Computed values

Zn2SiS4 (#82) | r2SCAN+rVV10 | ρ_calc 3.46 g/cm³ | crystal binding energy relative to isolated atoms 3.79 eV per atom
FeCoAl2As2 (#166), -1% biaxial strain in the (11-20) plane | PBE | volume per atom 14.9 A^3/atom
LaTh2B2C3 (#6), no spin | r2SCAN+rVV10 | volume per atom 16.8 A^3/atom
AlB2-type zirconium boride, -2.4% biaxial strain in the (11-20) plane | r2SCAN | lowest optical-branch frequency at the BZ center (negative for an imaginary mode) 469.5 1/cm | electron-phonon coupling strength λ 0.120 | electron mean free path (EMFP) at 300 K 53.88 nm
tetragonal LiMnO2 (I41/amd) | r2SCAN+U | maximal altermagnetic spin-splitting energy 0.31 eV | average altermagnetic spin splitting 0.076 eV
potassium metatantalate (KTaO3) (#221) | PBE | volume per atom 12.8 A^3/atom; vs measured: volume 12.69 Å³/atom (298 K, diffraction)
Ba2PtIrN2 (#12) | r2SCAN | E_form -0.57 eV per atom
half-Heusler LuPdSb (#216) | LDA | K_0 114 GPa
Ti2NH2 (#164) | r2SCAN | ρ_calc 4.63 g/cm³ | crystal binding energy relative to isolated atoms 4.90 eV per atom | N(E_F) 0.39 per eV per atom
SmCo2Ge2 (#139) | r2SCAN | volume per atom 16.3 A^3/atom
TiPtGa (#194) | r2SCAN+rVV10 | net spin moment 0.00 μB/atom
In2GaP3 (#44), +1.6% uniaxial strain along [010] | PBEsol | cell parameter a 4.042 Å | unit cell dimension b 12.34 Å | unit-cell parameter c 5.696 Å | ρ_calc 4.585 g/cm³ | nearest-neighbor distance averaged over all atoms 2.426 Å | shortest In–neighbor distance in the first coordination shell 2.530 Å
Rb2LiAgCl4 (#122) | r2SCAN | net spin moment 0.00 μB/atom
B2 PdCu (Pm-3m), -2% uniaxial strain along [110] | LDA | volume per atom 12.6 A^3/atom; vs measured: unstrained PdCu (Pm-3m): volume 13.34 Å³/atom (diffraction)
4H-SnS2 (P63mc), sheet, 2 layers | PBE+D3(BJ) | cleaving energy 0.33 J/m^2
AlB2N3 (I-4m2), -1.6% biaxial strain in the (001) plane | MACE-MPA-0+D3(BJ) (machine-learned potential) | volume per atom 7.1 A^3/atom
antimony sesquioxide (Sb2O3) (#56) | r2SCAN+rVV10 | volume per atom 16.3 A^3/atom; vs measured: volume 16.50 Å³/atom (diffraction)
U2BeSi (#31) | r2SCAN | maximum local magnetic moment 1.08 μB | μ_0M_s 0.00 T | absolute DOS spin polarization at E_F 0.0 % | FM stabilisation energy against the most favourable competing order -35 meV per magnetic atom
TaNiPt2 (#4) | r2SCAN | current spin polarisation (positive for majority spin) 0.0 % | minimum directional plasma frequency 1.89 eV | maximum plasma frequency over all directions 3.09 eV | electron mean free path–resistivity product λρ_0 25.1 10⁻¹⁶ Ω m² | (ρλ)_min (best transport axis) 17.6 10⁻¹⁶ Ω m² | ρλ along the worst axis 45.6 10⁻¹⁶ Ω m²
Na3ScAl2F12 (#5) | r2SCAN | ε_inf 1.80 | minimum optical vibrational frequency 53 1/cm | highest Γ-point phonon frequency including LO–TO splitting 760 1/cm | inverse effective dielectric constant (1/ε_∞ − 1/ε_0) 0.434
silver antimony disulfide (AgSbS2) (#13) | r2SCAN+rVV10 | net spin moment 0.00 μB/atom
Re3MoO12 (P4/mmm), on the lattice of W3MoO12 | r2SCAN | nearest-neighbor distance averaged over all atoms 1.891 Å | average Re-site bond length (6 nearest neighbors) 1.897 Å
LiSc2BCl2 (#164) | r2SCAN | ρ_calc 2.85 g/cm³ | crystal binding energy relative to isolated atoms 4.51 eV per atom
LuAgIn (#189) | r2SCAN | E_hull (compound itself excluded from the hull) -36 meV per atom
cadmium germanium nitride (CdGeN2) (#122) | r2SCAN | volume per atom 13.1 A^3/atom
Mn3CrO8 (#12) | r2SCAN+U | calculated bandgap 0.48 eV
(100) C49 hafnium disilicide surface (#63), 5.5 Å film | PBEsol | surface energy per unit area 2.22 J/m^2
PdPtAu (#51) | r2SCAN | ρ_calc 17.38 g/cm³ | crystal binding energy relative to isolated atoms 4.45 eV per atom | N(E_F) 0.94 per eV per atom
CaMgTi2O6 (R3) | r2SCAN | volume per atom 10.9 A^3/atom
WSe3Br6 (#147) | HSE06 | calculated bandgap 0.62 eV
hexagonal zinc monosulfide, at 4 GPa | Stillinger-Weber (force field) | volume per atom 19.0 A^3/atom; vs measured: ZnS (P63mc) at ambient pressure: volume 19.81 Å³/atom (diffraction)
B1 zirconium(IV) carbide, at 4 GPa | r2SCAN (remark: without LO-TO splitting) | highest-frequency Γ mode without LO–TO splitting 420 1/cm; vs measured: ZrC (Fm-3m) at ambient pressure: zone-centre TO phonon 13 THz (zone-centre optical mode, TO and LO not distinguished)